PBEsol+DMFT run on PdNi2InSb (space group P3m1) finished: electronic heat capacity coefficient γ = 8.090 mJ/(mol K²)
PBEsol+DMFT run on LaCo2Ga2B (space group P4/mmm, #123) finished: electronic heat capacity coefficient γ = 30.564 mJ/(mol K²)
PBEsol+DMFT run on Heusler TaCo2Al, (001) in-plane biaxial strain of -0.75% finished: electronic heat capacity coefficient γ = 20.208 mJ/(mol K²)
PBEsol+DMFT run on Co4Ga3Sn (space group P4/mmm, #123) finished: electronic heat capacity coefficient γ = 15.648 mJ/(mol K²)
PBEsol+DMFT run on TiPt7 (space group I4/mmm), (100) surface, 3.9 Å film finished: electronic heat capacity coefficient γ = 26.424 mJ/(mol K²)
PBEsol+DMFT run on Ge3NbO8 (space group Cmmm, #65), fixed Hf3NbO8 cell finished: electronic heat capacity coefficient γ = 6.13 mJ/(mol K²)
PBEsol+DMFT run on TaRh2B4 (space group Immm, #71), fixed TaCo2B4 cell finished: electronic heat capacity coefficient γ = 3.290 mJ/(mol K²)
PBEsol+DMFT run on Sc2TiN (space group Immm, #71), fixed Sc2ZrN cell finished: electronic heat capacity coefficient γ = 10.016 mJ/(mol K²)
PBEsol+DMFT run on NiFeSe2 (space group P-4m2, #115) (remark: not the ground state) finished: electronic heat capacity coefficient γ = 38.976 mJ/(mol K²)
PBEsol+DMFT run on TiPt2Al4 (space group R-3m, #166) finished: electronic heat capacity coefficient γ = 21.749 mJ/(mol K²)
PBEsol+DMFT run on AgCuO2 (space group Pmmm, #47) finished: electronic heat capacity coefficient γ = 11.912 mJ/(mol K²)
PBEsol+DMFT run on VWMoSe6 (space group P3m1) finished: electronic heat capacity coefficient γ = 14.877 mJ/(mol K²)
PBEsol+DMFT run on TiCo4Ge3 (space group I4/mmm, #139), (001) in-plane biaxial strain of -1.2% finished: electronic heat capacity coefficient γ = 41.104 mJ/(mol K²)
PBEsol+DMFT run on Hf2VC3 (space group P-3m1, #164) finished: electronic heat capacity coefficient γ = 6.942 mJ/(mol K²)
PBEsol+DMFT run on RuPtAl2 (space group P4/mmm, #123) finished: electronic heat capacity coefficient γ = 1.508 mJ/(mol K²)
PBEsol+DMFT run on SrNiAuCd (space group R3m), +1.5% biaxial strain in the (11-20) plane finished: electronic heat capacity coefficient γ = 5.516 mJ/(mol K²)
PBEsol+DMFT run on LaFe2Zn2C (space group P4/mmm), on the lattice of LaRu2Zn2C finished: electronic heat capacity coefficient γ = 29.346 mJ/(mol K²)
PBEsol+DMFT run on Ni2SnTe2, sheet, two layers, turned 180°, Te over Te finished: electronic heat capacity coefficient γ = 8.460 mJ/(mol K²)
PBEsol+DMFT run on RuRh3Co2 (space group P3m1, #156) finished: electronic heat capacity coefficient γ = 48.654 mJ/(mol K²)
PBEsol+DMFT run on Ni3Sn (space group I4/mmm, #139) finished: electronic heat capacity coefficient γ = 7.224 mJ/(mol K²) [experimental value: Ni3Sn (P63/mmc): Sommerfeld coefficient 9 mJ/(mol K²) (from the heat capacity, on a polycrystal)]
PBEsol+DMFT run on orthorhombic CrB, sheared by +3.6% between the [100] and [010] axes finished: electronic heat capacity coefficient γ = 4.088 mJ/(mol K²)
PBEsol+DMFT run on Sr2RuZnO6 (space group I4/m, #87) finished: electronic heat capacity coefficient γ = 64.80 mJ/(mol K²)
PBEsol+DMFT run on HfMoS3Te (space group P3m1), at 3 GPa finished: electronic heat capacity coefficient γ = 8.118 mJ/(mol K²)
PBEsol+DMFT run on AgCoTe2 (space group R-3m, #166) finished: electronic heat capacity coefficient γ = 5.016 mJ/(mol K²)